DFT results

Q: What does r2SCAN+U give for FeHPO<sub>3</sub> (iron(II) phosphite) (space group #36)?
A: The maximum local magnetic moment is 3.50 Bohr magnetons, the μ_0M_s is 0.00 T and the energy gain of the FM state over the most stable alternative spin configuration is -2 meV per magnetic atom.

Q: What does r2SCAN meta-GGA give for Mn<sub>2</sub>SiP<sub>3</sub> (space group #44)?
A: The maximum local magnetic moment is 3.70 Bohr magnetons, the μ_0M_s is 0.00 T, the absolute spin polarisation at the Fermi level is 0.0 % and the energy gain of the FM state over the most stable alternative spin configuration is -111.4 meV per magnetic atom.

Q: What does r2SCAN+U give for CoB<sub>2</sub>O<sub>4</sub> (cobalt metaborate) (space group #15)?
A: The maximum local magnetic moment is 2.62 Bohr magnetons, the μ_0M_s is 0.00 T and the energy gain of the FM state over the most stable alternative spin configuration is -5.5 meV per magnetic atom.

Task: estimate the r2SCAN meta-GGA result for IrCu<sub>3</sub>Ac<sub>4</sub>O<sub>12</sub> (space group #12).
Answer: maximum local magnetic moment 0.68 Bohr magnetons

Q: What does r2SCAN+U give for FeRb<sub>2</sub>O<sub>3</sub> (space group #69)?
A: The maximum local magnetic moment is 3.00 Bohr magnetons, the μ_0M_s is 0.00 T and the energy gain of the FM state over the most stable alternative spin configuration is -113 meV per magnetic atom.

Q: What does DFT (PBE) give for Sr2Mn3FeAs4 (space group P3m1)?
A: The maximum local magnetic moment is 3.49 Bohr magnetons, the μ_0M_s is 0.05 T, the absolute spin polarisation at the Fermi level is 29 % and the energy gain of the FM state over the most stable alternative spin configuration is -207 meV per magnetic atom.

Task: estimate the HSE06 hybrid DFT result for La2NiRuO6 (space group P21/c).
Answer: maximum local magnetic moment 1.71 Bohr magnetons, μ_0M_s 0.38 T and energy gain of the FM state over the most stable alternative spin configuration 5 meV per magnetic atom

Q: What does r2SCAN+U+rVV10 give for MnGeO<sub>4</sub> (space group #109)?
A: The maximum local magnetic moment is 2.57 Bohr magnetons, the μ_0M_s is 0.00 T and the energy gain of the FM state over the most stable alternative spin configuration is -15 meV per magnetic atom.

Q: What does r2SCAN meta-GGA give for CoCeGe<sub>2</sub> (space group #63)?
A: The maximum local magnetic moment is 0.84 Bohr magnetons, the μ_0M_s is 0.00 T, the absolute spin polarisation at the Fermi level is 0.0 % and the energy gain of the FM state over the most stable alternative spin configuration is -16 meV per magnetic atom.

Q: What does r2SCAN+rVV10 give for TiF<sub>3</sub> (titanium trifluoride) (space group #193)?
A: The maximum local magnetic moment is 0.47 Bohr magnetons, the μ_0M_s is 0.00 T and the energy gain of the FM state over the most stable alternative spin configuration is -66 meV per magnetic atom.

Q: What does r2SCAN meta-GGA give for V2FeOs (space group Fm-3m)?
A: The maximum local magnetic moment is 2.33 Bohr magnetons, the μ_0M_s is 0.00 T, the absolute spin polarisation at the Fermi level is 0.0 % and the energy gain of the FM state over the most stable alternative spin configuration is -10.4 meV per magnetic atom.

As measured, MnN (θ, tetragonally distorted rocksalt, I4/mmm) has an ordered moment of 3.3 μB (for Mn, 298 K, neutron powder diffraction).
Task: estimate the r2SCAN meta-GGA result for MnN (space group P63mc).
Answer: maximum local magnetic moment 3.00 Bohr magnetons, μ_0M_s 0.00 T and absolute spin polarisation at the Fermi level 0.0 %

Q: What does DFT (PBE) give for VCrFeO<sub>7</sub> (space group #6)?
A: The maximum local magnetic moment is 3.34 Bohr magnetons, the μ_0M_s is 0.00 T and the energy gain of the FM state over the most stable alternative spin configuration is -36 meV per magnetic atom.

Task: estimate the r2SCAN meta-GGA result for HfMnF<sub>6</sub> (space group #148).
Answer: maximum local magnetic moment 4.26 Bohr magnetons, μ_0M_s 0.00 T and energy gain of the FM state over the most stable alternative spin configuration -1 meV per magnetic atom

Q: What does r2SCAN meta-GGA give for VBaKP<sub>2</sub> (space group #12)?
A: The maximum local magnetic moment is 1.33 Bohr magnetons and the μ_0M_s is 0.00 T.

As measured, BiMnO3 (monoclinic distorted perovskite, C2/c) has a saturation moment per atom of 0.784 μB (magnetization). As measured, BiMnO3 (monoclinic perovskite, C2) has an ordered moment of 3.2 μB (for Mn, 20 K, neutron powder diffraction).
Q: What does r2SCAN+U+rVV10 give for BiMnO<sub>3</sub> (bismuth manganite) (space group #9)?
A: The maximum local magnetic moment is 3.47 Bohr magnetons, the μ_0M_s is 0.76 T, the absolute spin polarisation at the Fermi level is 100 % and the energy gain of the FM state over the most stable alternative spin configuration is 63 meV per magnetic atom.

Task: estimate the r2SCAN+U result for Mo<sub>2</sub>FeO<sub>4</sub> (space group #141) (remark: the magnetic order is undecided).
Answer: maximum local magnetic moment 3.37 Bohr magnetons and μ_0M_s 0.00 T

Task: estimate the r2SCAN+U result for Mo<sub>2</sub>MnO<sub>4</sub> (space group #166) (remark: the magnetic order is undecided).
Answer: maximum local magnetic moment 4.06 Bohr magnetons

Task: estimate the r2SCAN+U result for Fe<sub>2</sub>Sr<sub>3</sub>O<sub>5</sub>F<sub>2</sub> (space group #139).
Answer: maximum local magnetic moment 3.78 Bohr magnetons, μ_0M_s 0.00 T and energy gain of the FM state over the most stable alternative spin configuration -316 meV per magnetic atom

Q: What does DFT (PBE) give for SnMn (space group #194)?
A: The maximum local magnetic moment is 3.09 Bohr magnetons, the μ_0M_s is 0.00 T, the absolute spin polarisation at the Fermi level is 0.0 % and the energy gain of the FM state over the most stable alternative spin configuration is -40 meV per magnetic atom.

Q: What does r2SCAN+U give for Pd<sub>5</sub>Mn<sub>2</sub>O<sub>12</sub> (space group #10)?
A: The maximum local magnetic moment is 4.17 Bohr magnetons, the μ_0M_s is 0.00 T and the energy gain of the FM state over the most stable alternative spin configuration is -30 meV per magnetic atom.

Task: estimate the r2SCAN meta-GGA result for Mn3Ni3GeAs2 (space group P3m1).
Answer: maximum local magnetic moment 3.72 Bohr magnetons, μ_0M_s 1.00 T, absolute spin polarisation at the Fermi level 53 % and energy gain of the FM state over the most stable alternative spin configuration 38 meV per magnetic atom

Q: What does r2SCAN meta-GGA give for NiSc<sub>2</sub>C<sub>2</sub> (space group #63)?
A: The maximum local magnetic moment is 0.48 Bohr magnetons, the μ_0M_s is 0.00 T, the absolute spin polarisation at the Fermi level is 0.0 % and the energy gain of the FM state over the most stable alternative spin configuration is -3 meV per magnetic atom.

Task: estimate the DFT (PBE) result for Al<sub>3</sub>FeZr<sub>2</sub> (space group #53).
Answer: maximum local magnetic moment 1.64 Bohr magnetons, μ_0M_s 0.00 T, absolute spin polarisation at the Fermi level 0.0 % and energy gain of the FM state over the most stable alternative spin configuration -38 meV per magnetic atom